r2SCAN run on Ag2ZnF4 (Pbam) finished: distance to the next valence band = 0.00 eV
HSE06 run on Ti3TaO8 (P2), (001) surface, outermost layer 2 O, subsurface Ti, Ti, 2 O, 2 O and Ti, from the bulk band edges finished: surface ionization energy = 5.22 eV
r2SCAN run on Zr4Ta2Ga3C3 (C2/c) finished: mean Bader charge (Zr) = 1.64 e, mean Bader charge (Ta) = 1.33 e, mean Bader charge (Ga) = -0.97 e, mean Bader charge (C) = -2.11 e
r²SCAN+U run on MnHfF6 (R-3) finished: calculated band gap = 5.16 eV
r²SCAN+rVV10 run on K2AgPSe4 (Fddd) finished: formation energy = -0.73 eV per atom
r²SCAN+rVV10 run on InN (F-43m) finished: volume = 15.5 Å³ per atom; vs lab value: InN (P63mc): volume 15.39 Å³/atom (diffraction)
r2SCAN run on ScHf6N (C2/c) (remark: the crystal is unstable) finished: energy given off on taking up solid Mg = 0.63 eV per Mg atom
r²SCAN+rVV10 shifted to the HSE06 gap run on Pb3Te2Cl2 (C2/m) finished: calculated onset above band gap = 0.25 eV, onset of direct absorption at 10 per μm = 2.18 eV, efficiency of an ideal solar cell 0.5 μm thick by direct absorption = 24.8 %
r²SCAN+U run on Cu2V3W(PO4)6 (P1) finished: volume = 12.5 Å³ per atom
HSE06 + spin-orbit coupling run on PbZrO4 (I41/a), mobile electrons finished: highest power factor over relaxation time (with a coefficient of at least 100 microvolt per K, 900 K) = 13 ×10¹⁰ W/(m K² s)
GW (G0W0 from r²SCAN) run on Y3GaO6 (Cmc21) finished: calculated band gap = 6.03 eV; vs lab value: band gap 5.49 eV (powder, UV-visible absorption)
r2SCAN run on BaPtV2O8 (C2/m) finished: mean Bader basin volume (Ba) = 25.5 Å³, mean Bader basin volume (Pt) = 12.0 Å³, mean Bader basin volume (V) = 7.8 Å³, mean Bader basin volume (O) = 15.8 Å³
r2SCAN run on Mg2RhIn (P4/mmm) finished: nearest neighbours (Mg–Rh) = 2.68 Å, nearest neighbours (Mg–In) = 3.12 Å
r2SCAN run on Ca2NiPtP2 (Pmc21) finished: states at Fermi level with spin-orbit coupling = 0.10 per eV per atom, cohesive energy with spin-orbit coupling = 4.59 eV/atom
r2SCAN run on SrAgAlSn2 (I-4m2) finished: field gradient Vzz (Sr) = 1.26 ×10²¹ V/m², field gradient's asymmetry (Sr) = 0.00, quadrupole coupling size (Sr) = 9.31 MHz, highest NQR line (Sr) = 1.55 MHz, field gradient Vzz (Ag) = -3.33 ×10²¹ V/m², field gradient's asymmetry (Ag) = 0.00
r2SCAN run on ScZr5N6 (C2/m), (131) surface, outermost layer ScZr5N6, subsurface ScZr5N6 finished: work function = 2.02 eV